DFT results

1. crystalline RhTa on amorphous Al2O3: DFT-r2SCAN (remark: a learned potential made the glass) work function Φ of the detached electrode 4.426 eV, W$_{sep}$ (unrelaxed) 2.865 J/m²
2. Ag$_{2}$AlGaO$_{4}$ (P$\bar{3}$m1, No. 164): DFT-HSE06 computed electronic band gap 2.45 eV
3. BaCa$_{2}$Ga$_{6}$O$_{12}$ (P$\bar{6}$, No. 174): DFT-HSE06 net spin moment 0.00 Bohr magnetons per atom
4. As$_{4}$Cd$_{2}$SiSn (I$\bar{4}$, No. 82), hole carriers: HSE06 with spin–orbit coupling maximum PF/τ at 300 K with a Seebeck coefficient of at least 100 μV/K in magnitude 8.5 ×10¹⁰ W/(m K² s)
5. Au$_{2}$GeSeTe$_{2}$ (Imm2, No. 44): r2SCAN+rVV10 formation energy from the elements 0.01 eV per atom
6. BaCaSi (P4/nmm, No. 129): a fit to the RPA's screening (on r2SCAN's bands) range-separation parameter μ 1.13 Å⁻¹
7. Mg3YLu2Co2Au (Amm2): DFT-r2SCAN density ρ 7.679 g/cm^3, ⟨d$_{NN}$⟩ 2.767 Å, length of lattice vector a 3.967 Å, b 12.51 Å, c-axis lattice parameter 7.203 Å, average distance from the Co site to its 9 nearest neighbors 2.868 Å
8. Sc2AlGe2 (Immm): DFT-r2SCAN ħω_p 4.50 eV, root-mean-square Fermi velocity 5.45 ×10⁵ m/s, ρ$_{0}$ × λ 14.2 ×10⁻¹⁶ Ω m², smallest intraband plasma frequency 3.24 eV, ħω_p (max) 5.71 eV, ρλ along the most favorable axis 9.93 ×10⁻¹⁶ Ω m²
9. BW$_{4}$Zr$_{9}$ (P6$_{3}$/mmc, No. 194): DFT-r2SCAN mean Bader atomic volume of zirconium 18.2 Å³, mean Bader atomic volume of tungsten 23.9 Å³, mean Bader atomic volume of boron 19.7 Å³
10. Al$_{2}$CuGaHf$_{3}$Rh$_{2}$ (Amm2, No. 38): DFT-r2SCAN magnitude of C$_{Q}$(Al) 5.97 MHz, maximum aluminum nuclear quadrupole resonance (NQR) frequency 1.59 MHz
11. vanadium phosphide (I4$_{1}$md, No. 109): DFT-r2SCAN single-crystal elastic constant C11 331 GPa, single-crystal elastic constant C12 162 GPa, single-crystal elastic constant C13 112 GPa, single-crystal elastic constant C33 271 GPa, single-crystal elastic constant C44 124 GPa, single-crystal elastic constant C66 191 GPa
12. Co$_{2}$GaRu (Fm$\bar{3}$m, No. 225): SOGGA K$_{0}$ 228 GPa
13. CHf$_{3}$Ir (Cmcm, No. 63): DFT-r2SCAN unscreened Drude plasma frequency ħω_p 2.72 eV, lowest unscreened intraband plasma energy over electric-field directions 1.93 eV, lowest bulk plasmon energy 16.11 eV, LSPR quality factor −ε′/ε″ (λ = 633 nm) 0.01, α$_{s}$ (opaque sample) 45 %, visible transmittance T$_{vis}$ at a film thickness of 10 nm 27 %
14. C$_{3}$H$_{3}$CuN$_{2}$ (P2$_{1}$/c, No. 14): r2SCAN+rVV10 electron m* (∥ c) 0.72 m_0, m$_{e}$*[010] 1.1 m_0, effective mass of electrons normal to the (100) plane 28 m_0
15. PmS$_{6}$Tl$_{3}$Y$_{2}$ (C2/m, No. 12): r2SCAN+rVV10 DOS-weighted average of E − E$_{VBM}$ over occupied S 3p states -2.55 eV
16. Ni$_{2}$Rh$_{3}$Ru (Fddd, No. 70): DFT-r2SCAN ħω_p 4.45 eV, root-mean-square Fermi velocity 2.88 ×10⁵ m/s, ρ$_{0}$ × λ 8.13 ×10⁻¹⁶ Ω m², smallest intraband plasma frequency 3.66 eV, ħω_p (max) 5.43 eV, ρλ along the most favorable axis 6.07 ×10⁻¹⁶ Ω m²
17. CoNiScZr (F$\bar{4}$3m, No. 216): DFT-r2SCAN single-crystal elastic constant C11 203 GPa, single-crystal elastic constant C12 78.5 GPa, single-crystal elastic constant C44 59.4 GPa
18. Rb2PbGeI6 (Fm-3m): DFT-HSE06 computed electronic band gap 1.20 eV
19. As$_{4}$GeMg$_{2}$Sn (I$\bar{4}$, No. 82): DFT-r2SCAN average volume per atom 26.1 Å³ per atom
20. AuIn$_{2}$Pd$_{5}$ (I4/mmm, No. 139): DFT-HSE06 (remark: doubtful: it includes the strain energy of another functional's geometry) formation energy from the elements -0.61 eV per atom
21. C$_{4}$H$_{4}$N$_{8}$ (P2$_{1}$/c, No. 14), P = 2 GPa: r2SCAN+D4 m$_{e}$* 1.42 m_0
22. (112) ThSi2-type barium digermanide surface (I4$_{1}$/amd, No. 141): DFT-r2SCAN vacuum work function 3.25 eV
23. BaMgZnSn2 (I-4m2): DFT-r2SCAN unscreened Drude plasma frequency ħω_p 2.27 eV, lowest unscreened intraband plasma energy over electric-field directions 2.00 eV, lowest bulk plasmon energy 11.45 eV, α$_{s}$ (opaque sample) 49 %, visible transmittance T$_{vis}$ at a film thickness of 10 nm 17 %, hyperbolic window width 0.00 eV
24. Mg$_{2}$P$_{2}$Sr (P$\bar{3}$m1, No. 164): r2SCAN shifted to the HSE06 gap static index of refraction (electronic only) 2.60, ε$_{inf}$ 6.75, refractive index at 589 nm 2.85, birefringence in the long-wavelength limit 0.037, double refraction for 589 nm light 0.045, energy at which direct absorption first reaches 1 per micrometre 2.99 eV
25. SrErCuS3 (Cmcm), (130) surface, ending in Cu over SrS: DFT-r2SCAN outward displacement of the outermost Cu atoms relative to the slab centre -0.45 Å
26. Ga$_{4}$InNi (P2$_{1}$/m, No. 11): DFT-r2SCAN nickel 3d occupation number per atom 8.9, band center ε_3d − E$_{F}$ of occupied Ni states -2.35 eV, indium 5s occupation number per atom 1.1, band center ε_5s − E$_{F}$ of occupied In states -5.10 eV, indium 5p occupation number per atom 1.7, band center ε_5p − E$_{F}$ of occupied In states -4.36 eV
27. CaMnOS (Pnma, No. 62): DFT-r2SCAN m$_{e}$* 1.50 m_0
28. Na2LaIrH8 (P-3m1): r2SCAN shifted to the HSE06 gap static index of refraction (electronic only) 2.17, ε$_{inf}$ 4.70, refractive index at 589 nm 2.31, birefringence in the long-wavelength limit 0.099, double refraction for 589 nm light 0.060, Abbe coefficient 8.8
29. ordered Hf$_{0.125}$Zr$_{0.875}$ (P$\bar{6}$m2, No. 187): DFT-r2SCAN formation energy from the elements 0.01 eV per atom
30. film of Pnnm CrB$_{4}$ (101) on P$\bar{4}$m2 AlGaAs$_{2}$ (001) [zincblende (100)]: r2SCAN+rVV10 (remark: this method failed a lab check: work of separation) work of separation W$_{sep}$ 1.62 J/m²
31. YScCuZn (F-43m): DFT-r2SCAN lightness in the CIE L*a*b* color space 71, CIELAB a* 4, colour coordinate b* 15, C* (CIELAB color) 16
32. wurtzite gallium nitride (P6$_{3}$mc, No. 186): PET-OMat-S (machine-learned potential) average volume per atom 11.8 Å³ per atom; vs expt.: volume = 11.52 Å³/atom (diffraction)